Simulation summary

a-SiO2/largely crystalline HfO2 with a dipole layer of mixed oxide, 50% Al plus 50% Ti, dosed at 3.6×10¹⁴ cations cm⁻²
functional: r2SCAN meta-GGA
remark: a learned potential made the glass; this method failed its lab check
threshold shift: 0.027 V
added thickness: 1.157 Å
energy per cation from its crystalline oxide: 0.302 eV

orthorhombic Ba3MgGe2 (space group Ibam), at 300 K
functional: r2SCAN meta-GGA
median free path (heat carriers): 30 nm
median speed (heat carriers): 1.7 km/s
median lifetime (heat carriers): 17 ps

rhombohedral Ba3Ga(BO3)3 (space group R-3)
functional: r2SCAN meta-GGA
rms displacement at 298 K (O, c): 0.083 Å
rms displacement at 298 K (O, perpendicular to c): 0.091 Å

monoclinic Ba4Pd (space group P2/m), (001) slab
functional: r2SCAN meta-GGA
surface energy: 0.26 J/m2

tetragonal K2MnBr5 (space group I4mm)
functional: r²SCAN+rVV10
largest atomic moment: 3.75 μB
magnetisation: 0.18 T
lead of parallel spins over the best other order: 18 meV per magnetic atom

monoclinic RbAu(SeO4)2 (space group C2/m), free holes
functional: HSE06 + spin-orbit coupling
remark: The holes are so heavy that they may hop rather than move in bands, which the calculation assumes
Seebeck coefficient at 600 K (doping 1e+18 per cm³): 792 μV/K
Seebeck coefficient at 600 K (doping 1e+19 per cm³): 594 μV/K
Seebeck coefficient at 600 K (doping 1e+20 per cm³): 395 μV/K
Seebeck coefficient at 600 K (doping 1e+21 per cm³): 191 μV/K

NiMn2O4 (space group P1)
functional: r²SCAN+U shifted to the HSE06 gap
refractive index at long wavelengths: 2.45
electronic permittivity: 5.98
refractive index at 589 nm: 2.70
birefringence at long wavelengths: 0.065
birefringence at 589 nm: 0.124
onset of direct absorption at 1 per μm: 1.78 eV

monoclinic Cr2IrTe6 (space group C2/m)
functional: r²SCAN+rVV10
states at the Fermi level per eV per atom of its element (Cr 3d): 0.33
states at the Fermi level per eV per atom of its element (Ir 5d): 0.60
states at the Fermi level per eV per atom of its element (Te 5s): 0.012
states at the Fermi level per eV per atom of its element (Te 5p): 0.51

orthorhombic Ca2Pt3 (space group Cmce)
functional: r2SCAN meta-GGA
plasma frequency: 3.43 eV
rms Fermi velocity: 5.89 ×10⁵ m/s
resistivity times mean free path: 26.1 ×10⁻¹⁶ Ω m²
lowest plasma frequency: 2.27 eV
highest plasma frequency: 4.39 eV
resistivity times mean free path along best axis: 17.4 ×10⁻¹⁶ Ω m²

hexagonal BaYSi4N7 (space group P63mc)
functional: r2SCAN meta-GGA
computed least direct gap: 3.61 eV
experiment: optical gap 4.9 eV (for creating an exciton, at an unstated temperature, by diffuse reflectance)

rhombohedral Mg4NiAu2 (space group R-3m), (10-10) slab, 6.4 Å film
functional: HSEsol
computed band gap: 0.00 eV

orthorhombic Ba2SiO4 (space group Pnma), vanadium atom occupying a Si lattice site, 1 in 4
functional: GGA-PBEsol
substitution energy: 2.27 eV

tetragonal BaSr2CaCu (space group P4/mmm)
functional: r2SCAN meta-GGA
remark: metallic, and in good metals electrons carry most of the heat
bulk over shear modulus: 1.77
longitudinal sound speed: 3.14 km/s
transverse sound speed: 1.78 km/s
mean sound speed: 1.98 km/s
Debye temperature: 166 K
minimum lattice thermal conductivity: 0.29 W/(m K)

monoclinic C8H14O4 (space group P21/c)
functional: r²SCAN+rVV10
energy above hull: 148 meV/atom
cohesive energy: 4.49 eV/atom
density: 1.28 g/cm³

monoclinic Sc6SbAs2Te3 (space group C2/m)
functional: r2SCAN meta-GGA
remark: metallic, and in good metals electrons carry most of the heat
bulk over shear modulus: 1.55
longitudinal sound speed: 5.04 km/s
transverse sound speed: 2.97 km/s
mean sound speed: 3.29 km/s
Debye temperature: 341 K
minimum lattice thermal conductivity: 0.74 W/(m K)

monoclinic C4H10Hg2O6P2 (space group P21/c)
functional: r²SCAN+rVV10
energy above hull: 65 meV/atom
cohesive energy: 4.17 eV/atom
density: 4.16 g/cm³
formation energy with spin-orbit coupling: -0.842 eV/atom

Y5GaSi2 (space group I4/mcm)
functional: r2SCAN meta-GGA
magnetisation: 0.028 T
spin polarisation at Fermi level: -15 %

CsRbSiTe2S (space group C2/m)
functional: HSE06 hybrid DFT
computed band gap: 2.79 eV

orthorhombic Ba2MgP2 (space group Cmc21), electron carriers
functional: r²SCAN + spin-orbit coupling
highest power factor over relaxation time (300 K): 5.3 ×10¹⁰ W/(m K² s)
highest power factor over relaxation time (600 K): 18 ×10¹⁰ W/(m K² s)
highest power factor over relaxation time (900 K): 33 ×10¹⁰ W/(m K² s)

trigonal Na2OsF6 (space group P-31m)
functional: r2SCAN meta-GGA
volume: 13.1 Å³/atom

Zr2TlC MAX phase
functional: r²SCAN + spin-orbit coupling
remark: The undoped crystal's own electrons and holes change the coefficient by 10 μV/K or more up to 10²¹ per cm³ at 300 K, up to 10²¹ at 600 K and up to 10²¹ at 900 K, and the second set's often at heavier doping and lower temperature too. Those values hang on the overlap, and on giving electrons and holes the same relaxation time. r2SCAN can close a real gap. HSE06 gives these bands no gap
undoped Seebeck coefficient (a, 300 K): 10 μV/K
undoped Seebeck coefficient (a, 600 K): 17 μV/K
undoped Seebeck coefficient (a, 900 K): 22 μV/K
undoped Seebeck coefficient (c, 300 K): 13 μV/K
undoped Seebeck coefficient (c, 600 K): -2 μV/K
undoped Seebeck coefficient (c, 900 K): -18 μV/K

tetragonal ZnTl2SnP4 (space group I-42m)
functional: MACE-MPA-0 (machine-learned potential)
lowest optical phonon at the zone centre (negative if imaginary): 50.36 cm⁻¹

monoclinic HfSn2S2Se4 (space group C2/m)
functional: HISS+SOC
computed smallest direct gap: 1.657 eV

Zr5TiZn6 (space group Cmmm)
functional: r2SCAN meta-GGA
field gradient Vzz (Ti): -0.67 ×10²¹ V/m²
field gradient's asymmetry (Ti): 0.08
quadrupole coupling size (Ti): 3.99 MHz
highest NQR line (Ti): 0.854 MHz

orthorhombic Sc4PtAu3 (space group Pmm2)
functional: r2SCAN meta-GGA
width of hyperbolic range: 0.00 eV
mean interband ε2 from 800 to 2500 nm: 41

monoclinic Ga35CrN36 (space group Cm)
functional: r2SCAN meta-GGA
energy of formation: -0.64 eV/atom

rhombohedral LiSrTeI (space group R-3m)
functional: r²SCAN+rVV10
energy above hull: 31 meV/atom
cohesive energy: 3.55 eV/atom
density: 4.18 g/cm³
formation energy with spin-orbit coupling: -1.660 eV/atom

orthorhombic Ba4FeTaO8 (space group Cmmm)
functional: r²SCAN+U
net moment: 0.00 μB/atom

lead (111) coating on polar orthorhombic hafnia-type zirconia (110)
functional: r²SCAN+rVV10
spacing: 2.61 Å

rhombohedral Zr3O (space group R-3c), at 600 K
functional: r2SCAN meta-GGA
frequency below which heat is carried (50%): 97 cm-1
frequency below which heat is carried (90%): 162 cm-1

monoclinic SrAl2GeO6 (space group C2/c), Li atom occupying a Sr lattice site (LiSr)
functional: DD-RSH-CAM
remark: further charges may be stable
transition level above valence band (0/-1): 2.65 eV
transition level below conduction band (0/-1): 5.48 eV

NdMgSn (space group I4/mmm)
functional: r2SCAN meta-GGA
reflectance (450 nm): 43 %
reflectance (550 nm): 44 %
reflectance (633 nm): 44 %
reflectance (650 nm): 44 %